Task: estimate the DFT-r2SCAN result for tetragonal Mg1 Rh4 Si6 (space group I-42m).
Answer: energy above the ground-state hull 76 meV/atom, energy of cohesion 5.28 eV/atom, density of states at the Fermi level 0.11 per eV per atom, bare linear specific-heat coefficient γ_b 2.9 mJ/(mol K²) and mass density 5.83 g/cm^3

Experimentally, Cu1 S2 (pyrite type, Pa-3) has a density of 4.24 g/cm³.
Q: What does DFT-r2SCAN give for rhombohedral Cu1 S2 (space group R-3m)?
A: The energy above the ground-state hull is 42 meV/atom, the energy of cohesion is 3.42 eV/atom, the density of states at the Fermi level is 0.43 per eV per atom, the bare linear specific-heat coefficient γ_b is 3.03 mJ/(mol K²) and the mass density is 4.11 g/cm^3.

Q: What does r2SCAN+rVV10 give for monoclinic Sb1 Se6 Sn3 (space group P2_1/m)?
A: The energy above the ground-state hull is 41 meV/atom, the energy of cohesion is 3.31 eV/atom, the density of states at the Fermi level is 0.26 per eV per atom, the bare linear specific-heat coefficient γ_b is 6.2 mJ/(mol K²), the mass density is 5.83 g/cm^3 and the spin-orbit-corrected formation energy per atom is -0.366 eV/atom.

Task: estimate the DFT-r2SCAN result for AgGa4Al (space group C2/c).
Answer: energy above the ground-state hull 123 meV/atom, energy of cohesion 2.86 eV/atom, density of states at the Fermi level 0.36 per eV per atom, bare linear specific-heat coefficient γ_b 5.16 mJ/(mol K²) and mass density 6.43 g/cm^3

Task: estimate the DFT-r2SCAN result for rhombohedral B2 Co7 Mg3 (space group R-3m).
Answer: energy above the ground-state hull 37 meV/atom, energy of cohesion 4.29 eV/atom, density of states at the Fermi level 0.36 per eV per atom, bare linear specific-heat coefficient γ_b 10.1 mJ/(mol K²) and mass density 5.89 g/cm^3

Q: What does DFT-r2SCAN give for monoclinic C1 Ga1 Sr1 (space group C2/m)?
A: The energy above the ground-state hull is 37 meV/atom, the energy of cohesion is 4.43 eV/atom, the density of states at the Fermi level is 0.24 per eV per atom, the bare linear specific-heat coefficient γ_b is 1.68 mJ/(mol K²) and the mass density is 4.21 g/cm^3.

Q: What does DFT-r2SCAN give for orthorhombic Al1 Mg1 (space group Pmma)?
A: The energy above the ground-state hull is 36 meV/atom, the energy of cohesion is 2.63 eV/atom, the density of states at the Fermi level is 0.35 per eV per atom, the bare linear specific-heat coefficient γ_b is 1.64 mJ/(mol K²) and the mass density is 2.26 g/cm^3.

Task: estimate the DFT-r2SCAN result for Y2Co3 (space group Immm).
Answer: energy above the ground-state hull 0.0 meV/atom, energy of cohesion 4.61 eV/atom, density of states at the Fermi level 0.53 per eV per atom, bare linear specific-heat coefficient γ_b 6.20 mJ/(mol K²) and mass density 6.58 g/cm^3

Q: What does DFT-r2SCAN give for Pd9Cu2Ag (space group P4/mmm)?
A: The energy above the ground-state hull is 7 meV/atom, the energy of cohesion is 4.01 eV/atom, the density of states at the Fermi level is 1.08 per eV per atom, the bare linear specific-heat coefficient γ_b is 30.6 mJ/(mol K²) and the mass density is 11.33 g/cm^3.

Task: estimate the DFT-r2SCAN result for tetragonal Cu4 Ge1 Sb3 Sr2 (space group P-4m2).
Answer: energy above the ground-state hull 17 meV/atom, energy of cohesion 3.55 eV/atom, density of states at the Fermi level 0.28 per eV per atom, bare linear specific-heat coefficient γ_b 6.6 mJ/(mol K²), mass density 6.75 g/cm^3 and spin-orbit-corrected formation energy per atom -0.484 eV/atom

Task: estimate the DFT-r2SCAN result for VCr5Mn6 (space group Cmmm).
Answer: energy above the ground-state hull 2 meV/atom, energy of cohesion 3.50 eV/atom, density of states at the Fermi level 0.52 per eV per atom, bare linear specific-heat coefficient γ_b 14.6 mJ/(mol K²) and mass density 6.32 g/cm^3

As measured, OsSe2 (Pa-3) has a cohesive energy of 4.42 eV per atom (heats of formation) and a formation enthalpy of -120.1 kJ/mol, or -0.4149 eV/atom (298.15 K).
Q: What does DFT-r2SCAN give for OsSe2 (space group Pa-3)?
A: The energy above the ground-state hull is 0.0 meV/atom, the energy of cohesion is 4.66 eV/atom, the density of states at the Fermi level is 0.017 per eV per atom, the bare linear specific-heat coefficient γ_b is 0.12 mJ/(mol K²), the mass density is 10.84 g/cm^3 and the spin-orbit-corrected formation energy per atom is -0.256 eV/atom.

Q: What does DFT-r2SCAN give for orthorhombic In1 Mg1 Sr1 Zn2 (space group Imm2)?
A: The energy above the ground-state hull is 69 meV/atom, the energy of cohesion is 2.04 eV/atom, the density of states at the Fermi level is 0.47 per eV per atom, the bare linear specific-heat coefficient γ_b is 5.55 mJ/(mol K²) and the mass density is 5.02 g/cm^3.

Task: estimate the DFT-r2SCAN result for tetragonal Ru5 Si2 Sn1 Y2 (space group P4/mbm).
Answer: energy above the ground-state hull 0.0 meV/atom, energy of cohesion 5.92 eV/atom, density of states at the Fermi level 0.30 per eV per atom, bare linear specific-heat coefficient γ_b 7.0 mJ/(mol K²), mass density 8.69 g/cm^3 and spin-orbit-corrected formation energy per atom -0.683 eV/atom

Task: estimate the DFT-r2SCAN result for orthorhombic Hf1 Ir1 Ti2 (space group Immm).
Answer: energy above the ground-state hull 39 meV/atom, energy of cohesion 6.31 eV/atom, density of states at the Fermi level 0.70 per eV per atom, bare linear specific-heat coefficient γ_b 6.64 mJ/(mol K²), mass density 11.32 g/cm^3 and spin-orbit-corrected formation energy per atom -0.600 eV/atom

Q: What does r2SCAN+rVV10 give for monoclinic In1 La6 Sb2 Te3 (space group C2/m)?
A: The energy above the ground-state hull is 32 meV/atom, the energy of cohesion is 4.96 eV/atom, the density of states at the Fermi level is 0.38 per eV per atom, the bare linear specific-heat coefficient γ_b is 10.8 mJ/(mol K²), the mass density is 6.31 g/cm^3 and the spin-orbit-corrected formation energy per atom is -1.538 eV/atom.

Task: estimate the DFT-r2SCAN result for cubic Al1 Cu1 Rh1 Ti1 (space group F-43m).
Answer: energy above the ground-state hull 37 meV/atom, energy of cohesion 5.07 eV/atom, density of states at the Fermi level 0.75 per eV per atom, bare linear specific-heat coefficient γ_b 7.04 mJ/(mol K²) and mass density 7.25 g/cm^3

Q: What does DFT-r2SCAN give for LaYIn4 (space group F-43m)?
A: The energy above the ground-state hull is 89 meV/atom, the energy of cohesion is 3.48 eV/atom, the density of states at the Fermi level is 0.44 per eV per atom, the bare linear specific-heat coefficient γ_b is 6.30 mJ/(mol K²) and the mass density is 7.24 g/cm^3.

Q: What does DFT-r2SCAN give for hexagonal B2 Dy1 Rh3 (space group P6/mmm)?
A: The energy above the ground-state hull is 0.0 meV/atom, the density of states at the Fermi level is 0.35 per eV per atom, the bare linear specific-heat coefficient γ_b is 5.04 mJ/(mol K²) and the mass density is 10.47 g/cm^3.

Task: estimate the r2SCAN+rVV10 result for monoclinic Ba5 I5 Rh1 (space group C2/m).
Answer: energy above the ground-state hull 19 meV/atom, energy of cohesion 3.69 eV/atom, density of states at the Fermi level 0.32 per eV per atom, bare linear specific-heat coefficient γ_b 8.4 mJ/(mol K²), mass density 4.77 g/cm^3 and spin-orbit-corrected formation energy per atom -1.480 eV/atom

Task: estimate the DFT-r2SCAN result for orthorhombic Pd6 Sc5 Zn1 (space group Immm).
Answer: energy above the ground-state hull 23 meV/atom, energy of cohesion 4.70 eV/atom, density of states at the Fermi level 0.52 per eV per atom, bare linear specific-heat coefficient γ_b 14.9 mJ/(mol K²) and mass density 7.47 g/cm^3

Task: estimate the DFT-r2SCAN result for Ti4AgBi (space group Cmmm).
Answer: energy above the ground-state hull 59 meV/atom, energy of cohesion 4.07 eV/atom, density of states at the Fermi level 0.54 per eV per atom, bare linear specific-heat coefficient γ_b 7.62 mJ/(mol K²), mass density 7.60 g/cm^3 and spin-orbit-corrected formation energy per atom -0.068 eV/atom

Task: estimate the DFT-r2SCAN result for Ca4C3S (space group P1).
Answer: energy above the ground-state hull 100 meV/atom, energy of cohesion 4.96 eV/atom, density of states at the Fermi level 0.04 per eV per atom, bare linear specific-heat coefficient γ_b 0.72 mJ/(mol K²) and mass density 2.36 g/cm^3

Task: estimate the r2SCAN+rVV10 result for monoclinic Bi1 La3 N1 Te1 (space group P2_1/m).
Answer: energy above the ground-state hull 111 meV/atom, energy of cohesion 5.27 eV/atom, density of states at the Fermi level 0.48 per eV per atom, bare linear specific-heat coefficient γ_b 6.78 mJ/(mol K²), mass density 6.33 g/cm^3 and spin-orbit-corrected formation energy per atom -1.510 eV/atom

Q: What does DFT-r2SCAN give for BaAg10In2 (space group Fmmm)?
A: The energy above the ground-state hull is 72 meV/atom, the energy of cohesion is 2.81 eV/atom, the density of states at the Fermi level is 0.29 per eV per atom, the bare linear specific-heat coefficient γ_b is 8.8 mJ/(mol K²) and the mass density is 8.94 g/cm^3.

In experiments on Ge2 La1 Ni2 (I4/mmm), the Sommerfeld coefficient is 12.4 mJ/(mol K²) (from 2.93 to 6.41 K, from the heat capacity, on a polycrystal).
Task: estimate the DFT-r2SCAN result for tetragonal Ge2 La1 Ni2 (space group P4/nmm).
Answer: energy above the ground-state hull 0.0 meV/atom, energy of cohesion 4.90 eV/atom, density of states at the Fermi level 0.65 per eV per atom, bare linear specific-heat coefficient γ_b 7.65 mJ/(mol K²) and mass density 7.81 g/cm^3

Q: What does DFT-r2SCAN give for rhombohedral Co2 La1 Ni1 (space group R3m)?
A: The energy above the ground-state hull is 62 meV/atom, the energy of cohesion is 4.58 eV/atom, the density of states at the Fermi level is 1.12 per eV per atom, the bare linear specific-heat coefficient γ_b is 10.56 mJ/(mol K²) and the mass density is 7.43 g/cm^3.

Task: estimate the DFT-r2SCAN result for Ti2VAu (space group P4/mmm).
Answer: energy above the ground-state hull 40 meV/atom, energy of cohesion 4.64 eV/atom, density of states at the Fermi level 0.81 per eV per atom, bare linear specific-heat coefficient γ_b 7.68 mJ/(mol K²), mass density 8.83 g/cm^3 and spin-orbit-corrected formation energy per atom -0.303 eV/atom

Task: estimate the DFT-r2SCAN result for cubic Ba3 Ca1 Cu1 (space group Pm-3m).
Answer: energy above the ground-state hull 107 meV/atom, energy of cohesion 2.35 eV/atom, density of states at the Fermi level 0.76 per eV per atom, bare linear specific-heat coefficient γ_b 8.95 mJ/(mol K²) and mass density 3.29 g/cm^3

Q: What does DFT-r2SCAN give for orthorhombic Ag2 La5 Pd1 (space group Pbam)?
A: The energy above the ground-state hull is 49 meV/atom, the energy of cohesion is 4.00 eV/atom, the density of states at the Fermi level is 1.10 per eV per atom, the bare linear specific-heat coefficient γ_b is 20.64 mJ/(mol K²) and the mass density is 7.09 g/cm^3.

Q: What does DFT-r2SCAN give for Ag2Sb3S6 (space group C2/m)?
A: The energy above the ground-state hull is 63 meV/atom, the energy of cohesion is 3.03 eV/atom, the density of states at the Fermi level is 0.43 per eV per atom, the bare linear specific-heat coefficient γ_b is 11.1 mJ/(mol K²), the mass density is 5.18 g/cm^3 and the spin-orbit-corrected formation energy per atom is -0.189 eV/atom.

Task: estimate the r2SCAN+U result for rhombohedral Cr3 Cu2 Mn1 O8 (space group R-3m).
Answer: energy above the ground-state hull 12 meV/atom, density of states at the Fermi level 0.22 per eV per atom, bare linear specific-heat coefficient γ_b 7.3 mJ/(mol K²) and mass density 5.38 g/cm^3